Pb4ZnSeTe4 (Cm)
functional: MS-PBEl
remark: doubtful: the gap is so narrow that the bands may be crossed or inverted
calculated band gap: 0.0 eV

trigonal AlGa2N3 (P3m1), at 10 GPa
functional: GW (G0W0 from HSE06)
calculated band gap: 4.6 eV
experiment: AlGa2N3 (alloy, P63mc): band gap = 4.09 eV (film, photoluminescence peak)

trigonal NbZrS3Te (P3m1)
functional: vdW-DF2
calculated band gap: 0.0 eV

monoclinic vanadium oxytrifluoride (Pc)
functional: r2SCAN+rVV10
calculated band gap: 3.5 eV

orthorhombic Al2NiSi (Pnma)
functional: r²SCAN
calculated band gap: 0.0 eV

orthorhombic Ta5Si (Cmmm)
functional: r²SCAN
calculated band gap: 0.0 eV

monoclinic AuNaS2 (C2/m), on the lattice of NaAuSe2
functional: HSE06
remark: doubtful
calculated band gap: 0.3 eV

hexagonal La5Ge3P (P6_3/mcm)
functional: HSE06
calculated band gap: 0.0 eV

tetragonal MnNbLaGe2(100) surface (I-4m2), 8.1 Å film
functional: r²SCAN
calculated band gap: 0.0 eV

BiRhSe (P21/c)
functional: HSE06
calculated band gap: 0.0 eV

rhombohedral KGdC2O6 (R-3)
functional: HSE06
calculated band gap: 6.1 eV

tetragonal diiron silicide (P4/mmm)
functional: r²SCAN
calculated band gap: 0.0 eV

rhombohedral TaPa3K4N8 (R-3m)
functional: r²SCAN
calculated band gap: 1.8 eV

dietzeite (Ca2CrO4(IO3)2·H2O)
functional: r²SCAN
calculated band gap: 3.1 eV

Al7N2P4As (R3m)
functional: HSE06
calculated band gap: 0.4 eV

orthorhombic SnNa2Cs3P3 (Cmce)
functional: HSE06
calculated band gap: 1.9 eV

monoclinic AlSBr (C2/m), on the lattice of AlSCl
functional: HSE06+D3(BJ)
calculated band gap: 4.3 eV

C9H14N4O3 (Pc)
functional: r2SCAN+rVV10
calculated band gap: 3.5 eV

rhombohedral AuLiI2 (R-3m)
functional: HSE06
calculated band gap: 3.2 eV

monoclinic InCoF5 (C2/c)
functional: HSE06
calculated band gap: 3.8 eV

monoclinic UMg3N4 (P2/c)
functional: HSE06
calculated band gap: 2.8 eV

orthorhombic GaNb (Pnma)
functional: rev-vdW-DF2
calculated band gap: 0.0 eV

orthorhombic MgB2C2 (Pnnm), +3.6% shear strain between [010] and [001]
functional: HSE06
calculated band gap: 2.3 eV

rhombohedral Ta6C3N (R3)
functional: HSE06
calculated band gap: 0.0 eV